Calculated properties

Formula & Space group & Method & Result & experimental value \\
\hline
TlGa$_2$AsSe$_6$ & P1, no. 1 & HSE06 & theoretical least direct gap 2.11 eV & - \\
BiScO2Br2 & P4mm & HSE06 & theoretical least direct gap 4.00 eV & - \\
NaBiO$_2$ & Fdd2, no. 43 & HSE06 & theoretical least direct gap 2.46 eV & - \\
PtSiS & P21 & r2SCANh & theoretical least direct gap 1.76 eV; density 8.59 g/cm³ & - \\
ordered Ga$_{0.5}$Al$_{1.5}$O$_3$ & R3, no. 146 & HSE06 & theoretical least direct gap 6.91 eV & Ga0.5Al1.5O3 (alloy, R-3c): band gap = 7.88 eV (film, XPS energy-loss onset) \\
Tl$_2$Ag$_2$SnTe$_4$ & Fmm2, no. 42 & HSE06 & theoretical least direct gap 1.15 eV; density 7.22 g/cm³ & - \\
Na$_2$SnO$_2$ (sodium stannite) & P2$_1$2$_1$2$_1$, no. 19 & HSE06 & theoretical least direct gap 3.23 eV & - \\
ordered As$_2$Te$_{0.5}$Se$_{2.5}$ & P$\bar{1}$, no. 2 & HSE06 & theoretical least direct gap 1.99 eV; theoretical band gap with spin-orbit coupling 1.83 eV & As2Te0.5Se2.5 (alloy, amorphous): optical gap = 1.13 eV (298 K, photon energy where absorption coefficient is about 8 cm-1, optical transmission) \\
BaMgSbF & P4/nmm, no. 129 & HSE06 & theoretical least direct gap 1.75 eV & - \\
o-silicon diphosphide & Pnma, no. 62 & HSE06 & theoretical least direct gap 2.10 eV & smallest direct gap = 2.26 eV (orthorhombic layered, polarisation-resolved reflectance contrast) \\
Li3Zn2B2O5(BO3) & Cm & HSE06 & theoretical least direct gap 5.56 eV & - \\
Li$_2$HfN$_2$ & P$\bar{3}$m1, no. 164 & HSE06 & theoretical least direct gap 3.87 eV & - \\
BaZnOS & Cmcm & HSE06 & theoretical least direct gap 3.76 eV & - \\
C3N4 & P-6m2 & HSE06 & theoretical least direct gap 2.50 eV & - \\
NaAlS$_2$ & I$\bar{4}$2d, no. 122 & HSE06 & theoretical least direct gap 4.80 eV & - \\
CsNaO & R$\bar{3}$m, no. 166 & rev-vdW-DF2 & theoretical least direct gap 1.48 eV & - \\